Computed values

Within r2SCAN, iridium(III) oxide (R-3c, rhombohedral) is found to have a net magnetization of 0.00 Bohr magnetons per atom.
Within r2SCAN, Rh2La3Ge3 (Cmcm, orthorhombic) is found to have a net magnetization of 0.00 Bohr magnetons per atom.
Within PBEsol+SOC, Al3Ni2Co3Ti2 (P4mm, tetragonal) is found to have a net magnetization of 0.14 Bohr magnetons per atom.
NiFe (P-3m1, trigonal) was studied in r2SCAN, where its net magnetization equals 1.72 Bohr magnetons per atom. As measured, Fe0.5Ni0.5 (alloy, Fm-3m) has a saturation moment per atom of 1.65 μB (magnetisation).
Within r2SCAN, La2Li2Si3 (Cmcm, orthorhombic) is found to have a net magnetization of 0.00 Bohr magnetons per atom.
Within r2SCAN, Sr2PbSn (Amm2) is found to have a net magnetization of 0.00 Bohr magnetons per atom.
Within r2SCAN, Pt2FeCr (I-4m2, tetragonal) is found to have a net magnetization of 0.05 Bohr magnetons per atom.
FeMnRb2Cl6 (Immm, orthorhombic) was studied in r²SCAN+U+rVV10, where its net magnetization equals 0.10 Bohr magnetons per atom.
CuPd6V2 (Fmmm, orthorhombic) was studied in r2SCAN, where its net magnetization equals 0.00 Bohr magnetons per atom.
Mo2ZrO6 (P21/c, monoclinic) was studied in r²SCAN+rVV10, where its net magnetization equals 0.00 Bohr magnetons per atom.
CoRu7Nb2 (P3m1, trigonal) was studied in PBEsol, where its net magnetization equals 0.08 Bohr magnetons per atom.
Al2O3 (Cmcm) was studied in r2SCAN, where its net magnetization equals 0.00 Bohr magnetons per atom.
Within r2SCAN, Rb2Au5In3 (Ibam) is found to have a net magnetization of 0.00 Bohr magnetons per atom.
InHo4Se2 (Cmcm, orthorhombic) was studied in r²SCAN+rVV10 (remark: 4f moments left out), where its net magnetization equals 0.00 Bohr magnetons per atom.
Within r2SCAN, CrSc2N3 (I4/mmm, tetragonal) (remark: not the ground state) is found to have a net magnetization of 0.50 Bohr magnetons per atom.
OsLi2CsBr8 (P-1, triclinic) was studied in r²SCAN+rVV10, where its net magnetization equals 0.00 Bohr magnetons per atom.
Am2O2Se (P-3m1, trigonal) was studied in r2SCAN, where its net magnetization equals 2.40 Bohr magnetons per atom.
Within HSE06, Sc2MoO6 (P42/mnm) is found to have a net magnetization of 0.00 Bohr magnetons per atom.
a Co7Rh3(110) slab (Amm2, orthorhombic) (5.8 Å film) was studied in HISS, where its net magnetization equals 1.72 Bohr magnetons per atom.
Ni6Ag3Cd2In13 (Amm2) was studied in r2SCAN, where its net magnetization equals 0.00 Bohr magnetons per atom.
Within r2SCAN, AgPd4 (Immm, orthorhombic) is found to have a net magnetization of 0.23 Bohr magnetons per atom.
Within r2SCAN, K2BrCl (R-3m) is found to have a net magnetization of 0.00 Bohr magnetons per atom.
Within r2SCAN, In2AgCo2Sc5 (P4/mbm, tetragonal) is found to have a net magnetization of 0.00 Bohr magnetons per atom.
In2Ge (P-3m1, trigonal) was studied in r2SCAN, where its net magnetization equals 0.00 Bohr magnetons per atom.
Within r²SCAN0, SnPtSi22O48 (C2/m, monoclinic) is found to have a net magnetization of 0.00 Bohr magnetons per atom.
Sn2ZnSrO6 (R3, rhombohedral) was studied in HSE06, where its net magnetization equals 0.00 Bohr magnetons per atom.
Within r²SCAN+D4, CsCl-type PdLu (Pm-3m, cubic) is found to have a net magnetization of 0.00 Bohr magnetons per atom.
Mo3N2Cl11 (Pca21, orthorhombic) was studied in r²SCAN+U+rVV10, where its net magnetization equals 0.06 Bohr magnetons per atom.
CdMg2O3 (Cmc21, orthorhombic) was studied in HSE06, where its net magnetization equals 0.00 Bohr magnetons per atom.
Within r²SCAN+rVV10, SrUI6 (C2/c) is found to have a net magnetization of 0.25 Bohr magnetons per atom.
Within r2SCAN, AlBeZn3AsS4 (P21, monoclinic) is found to have a net magnetization of 0.00 Bohr magnetons per atom.
Sc2CI2 (P-3c1) was studied in r²SCAN+rVV10, where its net magnetization equals 0.00 Bohr magnetons per atom.